[DFT (PBEsol)] KBiTi2O6 (space group P4mm, #99): volume per atom = 12 A^3/atom
[DFT (PBE)] Fe3GaH (space group Pm-3m, #221): transport spin polarization (negative if minority spins dominate) = -51 %, majority-spin plasma frequency squared minus minority-spin plasma frequency squared = -6.3 eV²
[DFT (PBEsol)] MgPt2Al2 (space group P-3m1), wavelength: 633, thickness: 10: CIELAB chroma = 14, α_sol (flat surface) = 40 %, daylight transmittance at a film thickness of 10 nm = 40 %, width of the hyperbolic energy window = 0.00 eV, reflectance difference between polarizations at 633 nm = 1 points, spectrally averaged (400–700 nm) volume-normalised absorption of a small nanosphere in water = 18.7 μm² per μm³
[DFT (r2SCAN)] C15 TaCo2 (space group Fd-3m): maximum local magnetic moment = 1.52 μ_B, magnetization = 0.95 T, magnitude of the spin polarization at the Fermi level = 28 %, energetic preference for ferromagnetism over the lowest-lying alternative ordering = 35 meV per magnetic atom
[optB88-vdW] BaZn2Si2 (space group I4/mmm, #139): volume per atom = 21 A^3/atom
[DFT (r2SCAN)] LaIrPtSi2 (space group I4mm, #107): volume per atom = 18 A^3/atom
[RPBE] HfPtSi (space group F-43m, #216): min. optical phonon freq. at Γ (imag. as negative) = 173.9 cm⁻¹
[DFT (PBE)] beta-Mg2Si, uniaxially strained by +2.4% along [111] (remark: doubtful: the gap is so narrow that the bands may be crossed or inverted): computed minimum vertical band gap = 1.712 eV [expt.: unstrained Mg2Si (Fm-3m): smallest direct gap 2.17 eV]
[DFT (PBEsol)] TiCuAl2 (space group P4/mmm, #123): D_calc = 4.806 g cm⁻³, mean NN distance = 2.704 Å, cell parameter a = 3.912 Å, lattice parameter c = 3.733 Å, average Cu-site bond length (12 nearest neighbors) = 2.725 Å
[r2SCAN+rVV10, from the optical spectrum] Ba3Ge3H2 (space group C2/m, #12), wavelength: 633, thickness: 10: intraband plasma frequency = 1.57 eV
[r2SCAN+D4] Hg6S3F2 (space group Fmm2, #42): ΔHf = -0.6 eV per atom
[hybrid DFT (HSE06)] ordered Ta0.5Nb0.5S3 (space group P-1, #2): computed Eg = 1.0 eV
[hybrid DFT (HSE06)] Nd2Ti2O5Se2 (space group I4/mmm): ΔHf = -3.0 eV per atom
[hybrid DFT (HSE06)] Li4AgI5 (space group I-4): computed Eg = 4.6 eV
[DFT (PBEsol)] rocksalt ZrC (space group Fm-3m, #225), +1.5% isotropic strain within the (001) plane: min. optical phonon freq. at Γ (imag. as negative) = 396.5 cm⁻¹, ρph(300 K) in the ab plane = 18.73 micro-ohm cm, phonon contribution to the c-axis resistivity at 300 K = 17.07 micro-ohm cm, λ = 0.188, electron mean free path at 300 K = 19.61 nm [expt.: unstrained ZrC (Fm-3m): resistivity 63.4 μΩ cm (293 K)]
[DFT (r2SCAN)] NaW3O9 (space group P-3m1, #164), metal: Na, role: cathode: V_avg (vs. Na, lower cutoff 1.5 V) = 1.86 V, gravimetric Na capacity (1.5 V lower cut-off) = 131 mAh/g, relative volume change upon reaction with sodium down to 1.5 V = 33 %
[PBEsol+DMFT at 600 K, paramagnetic] MnSe (space group P-43m), double counting: following, kelvin: 600: paramagnetic DMFT band gap = 2.5 eV, largest long-time local moment (z component, paramagnetic DMFT) = 4.8 μ_B, maximum root-mean-square z component of the instantaneous local moment in DMFT = 4.80 μ_B [expt.: MnSe (NaCl type, Fm-3m): band gap 2.5 eV]
[DFT (r2SCAN)] FeMo(SO4)3 (space group P21/c, #14): volume per atom = 13 A^3/atom
[r2SCAN+rVV10] CsMn4As3 (space group P4/mmm, #123): D_calc = 5.18 g cm⁻³, ΔE vs. competing phases = -56 meV atom⁻¹, atomisation energy per atom = 3.56 eV per atom
[r2SCAN+rVV10] NaTaO3 (space group R-3c, #167): electron band mass = 0.53 m0
[r2SCAN+U+rVV10] Rb2CrCl4 (space group P21/c, #14): maximum local magnetic moment = 3.44 μ_B, magnetization = 0.00 T, energetic preference for ferromagnetism over the lowest-lying alternative ordering = -1 meV per magnetic atom [expt.: Rb2CrCl4 (K2NiF4 type, I4/mmm): ordered moment 3.8 μB (for Cr, 4.3 K, neutron scattering); Rb2CrCl4 (phase not stated): saturation magnetisation 0.227 T]
[hybrid DFT (HSE06)] Sn5N2Se10 (space group I-4, #82): computed Eg = 2.5 eV
[DFT (PBEsol)] tetragonal SiS2: min. optical phonon freq. at Γ (imag. as negative) = 115.2 cm⁻¹, Tr(κL)/3 at 300 K = 10.20 W m-1 K-1, lattice thermal conductivity κ⊥ (normal to c) at 300 K = 9.255 W m-1 K-1, c-axis κ_lat at 300 K = 12.10 W m-1 K-1, isotropic average of the lattice thermal conductivity tensor at 300 K in the absence of isotopic disorder = 10.36 W m-1 K-1
[hybrid DFT (HSE06)] LaAcO2Te (space group Cmcm): computed min. direct gap = 3.07 eV, D_calc = 7.45 g cm⁻³, ΔE vs. competing phases = 1 meV atom⁻¹
[r2SCAN, of the electrons alone, at long wavelengths] LiBI4 (space group I-4, #82): birefringence δ = 0.040, optical refractive index = 1.929
[PET-OMAD-S (machine-learned potential)] Ir3Cu (space group P-6m2, #187): elastic tensor component C44 = 109.7 GPa, Voigt-Reuss-Hill Poisson ratio ν_VRH = 0.287, aggregate compressional wave velocity VP = 5.084 km s⁻¹, shear sound speed (polycrystalline) = 2.776 km s⁻¹, elastic-constant Debye temperature TD = 386.6 K
[DFT (r2SCAN)] UMoB4 (space group P6/mmm, #191): computed Eg = 0.0 eV
[DFT (PBEsol)] CuPt-type In0.5Ga0.5As: Voigt–Reuss–Hill shear modulus = 32.11 GPa, modulus of elasticity (Hill average) = 81.81 GPa, elastic tensor component C11 = 106.7 GPa, elastic tensor component C12 = 38.35 GPa, elastic tensor component C13 = 32.96 GPa, elastic tensor component C33 = 121.0 GPa
[DFT (PBE)] Cr5Te8 (space group P-3m1), +2% biaxial strain in the (0001) plane, other dimensions held: magnetic moment per atom = 1.1 μB/atom [expt.: unstrained CrTe1.6 (alloy, C2/m): saturation moment per atom 0.9231 μB (saturation magnetization)]
[DFT (PBEsol)] rhombohedral Sb (space group R-3m, #166), -2.25% isotropic strain within the (10-10) plane (remark: doubtful): intrinsic resistivity at 300 K = 22 micro-ohm cm [expt.: unstrained Sb (R-3m): resistivity 39 μΩ cm (polycrystal, 273 K, handbook value)]
[r2SCAN+rVV10] AsTeBr (space group P3m1, #156): D_calc = 5.45 g cm⁻³, ΔE vs. competing phases = -34 meV atom⁻¹, atomisation energy per atom = 2.60 eV per atom
[PET-OMat-S (machine-learned potential)] LaVMo2 (space group P2/m, #10): min. optical phonon freq. at Γ (imag. as negative) = 68.22 cm⁻¹